[measured] ZnPH7N2O4 (P21/c, 60 atoms per cell, 273 K, diffraction): unit cell volume = 538.6 Å³, or 8.98 Å³ per atom